First-principles data

KNdPdO3 [C2/m, #12]
functional: r2SCAN meta-GGA
remark: 4f levels left out
energy above hull (E_hull): 0.0 meV atom⁻¹
crystallographic density Dx: 5.99 g/cm³

GeSnSTe [P4/mmm, #123]
functional: GGA-PBEsol
formation energy per atom: -0.1 eV per atom

LiTa3O8 [Cm, #8]
functional: r2SCAN meta-GGA
volume: 13 Å^3/atom
experiment: LiTa3O8 (C2/c): volume 11.41 Å³/atom (diffraction)

Ag2Hg2P2Se5S3 [P1, #1]
functional: B3PW91
calculated energy band gap: 2.3 eV

La6MgCo2 [Immm, #71]
functional: r2SCAN meta-GGA
plasma frequency ωp: 1.86 eV
square root of the mean-square Fermi velocity: 1.83 ×10⁵ m/s
ρ0 × λ: 28.4 ×10⁻¹⁶ Ω m²
minimum plasma frequency: 1.71 eV
ħω_p (max): 2.03 eV
best-axis ρλ: 24.9 ×10⁻¹⁶ Ω m²

ScCrPd6 [P4/mmm, #123]
functional: r2SCAN meta-GGA
mean net atomic charge of Sc from Bader analysis: 1.67 e
mean net atomic charge of Cr from Bader analysis: 1.00 e
mean net atomic charge of Pd from Bader analysis: -0.45 e

LaNiAl [P21/c]
functional: r2SCAN meta-GGA
lanthanum 5d occupation number per atom: 2.3
barycentre of the filled part of the La 5d band referenced to the Fermi energy: -2.22 eV
lanthanum 4f occupation number per atom: 0.2
barycentre of the filled part of the La 4f band referenced to the Fermi energy: -1.57 eV
nickel 3d occupation number per atom: 8.9
barycentre of the filled part of the Ni 3d band referenced to the Fermi energy: -2.19 eV

LaMgGa3 [Cmcm, #63]
functional: r2SCAN meta-GGA
unscreened Drude ħω_p: 3.75 eV
unscreened plasma energy (minimum over polarisation directions): 2.54 eV
energy of the lowest plasmon mode: 13.33 eV
αs (opaque sample): 46 %
luminous transmittance T_lum for a 10 nm thin film: 24 %
width of the photon-energy range with hyperbolic dispersion: 0.00 eV